First-principles data

- dinickel boride (Ni2B) (P6_3/mmc): SCAN volume 9.0 Å³ per atom [observed: Ni2B (I4/mcm): volume 8.82 Å³/atom (diffraction)]
- monoclinic CuAl(001) on a cubic ZnSe(100) substrate: r²SCAN+rVV10 with HSE06 band edges (remark: this method failed a lab check: a barrier's change between two metals on one substrate) electron barrier 1.21 eV, hole barrier 1.14 eV
- Ag1 Cd2 In1 Se4 (I-42m), (001) surface, terminated by half a plane of Cd over 2 Se, from the bulk band edges: hybrid DFT (HSE06) surface electron affinity 4.58 eV
- Pb5 S1 Se3 Te1 (I4mm), (100) surface, 4.3 Å film: DFT-PBEsol surface energy 0.25 J/m²
- C2H6Zn (P2_1/c), at 2 GPa: r²SCAN+rVV10 (remark: doubtful) hole mass (harmonic mean over directions) 1.927 m_e
- O6 Pd1 Se2 Sr1 (C2/c), at 300 K: DFT (r2SCAN) median free path (heat carriers) 14 nm, median speed (heat carriers) 2.0 km/s, median lifetime (heat carriers) 6.8 ps
- PtCd (P4/mmm): DFT (r2SCAN) states at the Fermi level 0.26 per eV per atom
- garnet-type Co3Al2Si3O12: r²SCAN+U and HSE06 static dielectric constant 17.3